Br$_{4}$Re in Cmmm, No. 65 / r2SCAN+rVV10 / density: 5.98 g/cc / cohesive energy per atom: 3.13 eV/atom / DOS at the Fermi level: 0.199 per eV per atom; vs measured: Br4Re (phase not stated): density 5.47 g/cm³
needle-like HfSe$_{3}$Sr / r²SCAN / high-frequency dielectric constant: 7.74
CP$_{2}$Sr in R$\bar{3}$m, No. 166 / r²SCAN / average volume per atom: 31 A^3/atom
ideal β-cristobalite O$_{2}$Si / HSE06 / computed min. direct gap: 7.16 eV; vs measured: O2Si (P42/mnm): optical gap 8.75 eV (single crystal, 290 K, optical absorption threshold)
CMo$_{2}$Si in P$\bar{6}$m2, No. 187 / PBEsol / ρ × λ (directional average): 14.50 10⁻¹⁶ Ω m² / product of resistivity and electron mean free path in the ab plane: 17.59 10⁻¹⁶ Ω m² / ρ$_{0λ}$ along c: 10.74 10⁻¹⁶ Ω m² / Poisson's ratio (Voigt–Reuss–Hill average): 0.255 / polycrystalline longitudinal sound velocity: 7.897 km s⁻¹ / polycrystalline transverse sound velocity: 4.527 km s⁻¹
GaPt, (001)-cut slab, thickness ≈ 8 Å, In substituted for the outermost Pt / PBE / mean NN distance: 2.618 Å / z$_{max}$ − z$_{min}$ of the atomic positions: 7.500 Å / separation between a replacement atom and the closest atom in the rest of the thin film: 2.837 Å
BeClI in Immm, No. 71 / rev-vdW-DF2 / E$_{form}$: -1.1 eV/atom
Cu$_{2}$MoTi in P$\bar{6}$m2, No. 187 / EAM (force field) (remark: doubtful: it relaxed to a cell whose proportions differ from the given one's by over 8%) / average volume per atom: 15 A^3/atom
Cr$_{2}$InO$_{9}$Sr$_{4}$ in Fmm2, No. 42 / r²SCAN / highest spin magnetic moment among all atomic sites: 2.400 μB
Mo$_{2}$O$_{8}$ScTl in P$\bar{3}$m1, No. 164 / LDA (remark: doubtful) / direction-averaged hole mass m$_{h}$ (harmonic mean): 1.179 m₀
Br$_{3}$ClSe$_{6}$ in P1, No. 1 / r2SCAN+D4 / density: 4.25 g/cc / energy relative to competing phases: 20 meV/atom
CsTl3(TeO3)2 in P21 / r2SCAN+rVV10 / E$_{form}$: -1.2 eV/atom
AlGaN$_{2}$ in P4/mmm, No. 123, uniaxially strained by +1% along [110] / r²SCAN / computed band gap: 1.7 eV
purple plague (Al$_{2}$Au) in Fm$\bar{3}$m, No. 225, ε$_{biax}$ = +2% in the (001) plane, all other strains zero / r²SCAN / product of resistivity and electron mean free path in the ab plane: 10.22 10⁻¹⁶ Ω m² / ρ$_{0λ}$ along c: 10.85 10⁻¹⁶ Ω m² / E$_{strain}$: 10.95 meV/atom / average in-plane stress (tensile positive): 4.607 GPa
AlHgS$_{2}$ in Pbam, No. 55 / r2SCAN+rVV10 / E$_{form}$: -0.8 eV/atom
Al$_{3}$Ba in Cmcm, No. 63 / r²SCAN / density: 3.46 g/cc / energy relative to competing phases: 29 meV/atom / cohesive energy per atom: 3.46 eV/atom / DOS at the Fermi level: 0.38 per eV per atom
CaPt$_{2}$ in P6$_{3}$/mmc, No. 194 / r²SCAN / density: 12.71 g/cc / energy relative to competing phases: 62 meV/atom / cohesive energy per atom: 5.44 eV/atom / DOS at the Fermi level: 0.46 per eV per atom
AgGaSiSe4 in I-4 / r²SCAN / average volume per atom: 26 A^3/atom
tetragonal BaCoS$_{2}$, kelvin: 600 / PBEsol+DMFT at 600 K, paramagnetic / E$_{g}$ (DMFT, paramagnetic): 1.5 eV / largest long-time local moment (z component, paramagnetic DMFT): 2.8 μB / largest single-axis instantaneous local moment from dynamical mean-field theory: 2.81 μB
AlAuSe$_{4}$Si in I$\bar{4}$, No. 82 / r²SCAN / density: 5.56 g/cc / energy relative to competing phases: 63 meV/atom / cohesive energy per atom: 3.67 eV/atom
Bi$_{2}$K$_{2}$O$_{12}$Ta$_{2}$W in Pc, No. 7 / r2SCAN with spin-orbit coupling / valence-band-edge spin splitting calculated with r²SCAN: 0.000 meV / linear-in-k spin-splitting parameter of the valence band edge from r²SCAN: 0.00 eV Å / Rashba character of the spin texture around the valence band maximum in r²SCAN: 0.0 % / r2SCAN spin splitting at the conduction band minimum: 227 meV / linear spin-splitting coefficient at the conduction band minimum (r2SCAN): 0.87 eV Å
RuAl in P-6m2, on the lattice of RuCu / PBEsol / mean NN distance: 2.607 Å / average distance from the Al site to its 12 nearest neighbors: 2.614 Å
Ge$_{2}$PdTe$_{4}$ in R$\bar{3}$m, No. 166 / r²SCAN / density: 6.68 g/cc / cohesive energy per atom: 3.15 eV/atom / DOS at the Fermi level: 0.51 per eV per atom
hexagonal close-packed Ni(0001), t$_{film}$ = 4.0 Å / EAM (force field) / specific surface energy: 1.6 J/m2; vs measured: Ni (Fm-3m): mean surface energy 1.86 J/m²